ScPd5As [P4/mmm]
functional: r2SCAN meta-GGA
atomic volume: 16 A^3/atom

NiCoRuSi2 [No. 51]
functional: MACE-MPA-0 (machine-learned potential)
atomic volume: 13 A^3/atom

Y2Pd3AuGa4 [P-4m2]
functional: r2SCAN meta-GGA
atomic volume: 19 A^3/atom

NaCdBi [No. 216]
functional: DFT-LDA
atomic volume: 28 A^3/atom

RhCu8 [No. 139]
functional: DFT (PBEsol)
atomic volume: 12 A^3/atom

NdMn7O12 [No. 204]
functional: r2SCAN meta-GGA
atomic volume: 10 A^3/atom

AlP [P42/mnm], +0.5% biaxial strain in the (100) plane
functional: r2SCAN meta-GGA
atomic volume: 22 A^3/atom

PtAg4 [No. 166]
functional: r2SCAN meta-GGA
atomic volume: 17 A^3/atom

Co4AgAl5 [P4/mmm]
functional: PET-OMat-S (machine-learned potential)
atomic volume: 13 A^3/atom

RbLiCdO2 [No. 12]
functional: DFT (PBEsol)
atomic volume: 16 A^3/atom

RbAg2SbS4 [No. 154]
functional: r²SCANh
atomic volume: 27 A^3/atom
experiment: volume = 26.49 Å³/atom (diffraction)

Ni2ZrSi [P63/mmc]
functional: r2SCAN meta-GGA
atomic volume: 14 A^3/atom